| crystal | symmetry | case | measured | method | remark | result |
|---|---|---|---|---|---|---|
| LiMo₂O₈Y | #2 | hole transport | - | HSE06 + SOC | The holes are so heavy that they may hop rather than move in bands, which the calculation assumes | S (600 K, doping 1e+18 cm⁻³) 811 μV K⁻¹; S (600 K, doping 1e+19 cm⁻³) 613 μV K⁻¹; S (600 K, doping 1e+20 cm⁻³) 414 μV K⁻¹; S (600 K, doping 1e+21 cm⁻³) 215 μV K⁻¹ |
| LiNbO₃ | #6 | substitutional N impurity at the O site (N_{O}) (2-fold site), substituted fraction x = 1/18 | - | AM05 | - | calculated energy gap between occupied and unoccupied states 0.133 eV |
| BIr | #129 | - | - | r²SCAN | - | 5d-projected electron count per Ir site in the occupied bands 7.7; mean energy of the filled iridium 5d states measured from the Fermi level -4.03 eV; 2p-projected electron count per B site in the occupied bands 2.4; mean energy of the filled boron 2p states measured from the Fermi level -6.18 eV |
| Ca2Co3Rh2B4 | Fmmm | - | - | r²SCAN | - | colour parameter L* 77; a* 0.00; CIELAB b* 5; C* (CIELAB color) 5 |
| Au₆MnSn | #12 | - | - | r2SCAN + SOC | - | magnetic anisotropy constant K 0.40 MJ/m³; MCA energy 0.36 meV per magnetic atom; anisotropy field Ba 2.7 T; magnetic hardness parameter 1.94; theoretical maximum energy product 26 kJ/m³; spin magnetization 0.36 T |
| AgVTeO6 | P-31c | holes | - | HSE06 + SOC | - | S (300 K, doping 1e+18 cm⁻³) 635 μV K⁻¹; S (300 K, doping 1e+19 cm⁻³) 437 μV K⁻¹; S (300 K, doping 1e+20 cm⁻³) 245 μV K⁻¹; S (300 K, doping 1e+21 cm⁻³) 91 μV K⁻¹ |
| Br₃Si | #148 | same cell size and shape as SiI₃ | - | rev-vdW-DF2 | doubtful | mh* (harmonic average over directions) 2.556 m₀ |
| skutterudite IrSb₃ | - | - | - | HSE06 + SOC | - | intrinsic S at 600 K 388 μV K⁻¹; intrinsic S at 900 K 298 μV K⁻¹ |
| Pca21 PtGeSe(010) on Pm-3m BaSnO3(100) | - | - | - | r2SCAN+rVV10 | - | W_sep 0.632 J/m²; shortest nearest-neighbour distance across the interface 2.82 angstrom; interfacial dipole energy -0.750 eV |
| Al₂Se₃ | #44 | - | Al2Se3 (Cc): volume 24.63 Å³/atom (diffraction) | GGA-PBEsol | - | volume per atom 25 Å³ per atom |
| ErKO₈Se₂ | #147 | - | - | r²SCAN | - | electron DOS effective mass 0.60 m₀; electron effective density of states (Nc) at room temperature 1.2e+19 cm⁻³; energy difference between the first and second conduction bands 1.31 eV; hole effective mass mh* 11 m₀; hole DOS mass mdh 15 m₀; effective density of states in the valence band at room temperature 1.4e+21 cm⁻³ |
| BaInAlTe4 | I222 | - | - | r2SCAN+rVV10 | - | volumetric mass density 5.17 g/cc; energy relative to competing phases 14 meV atom⁻¹; cohesion energy 3.66 eV atom⁻¹ |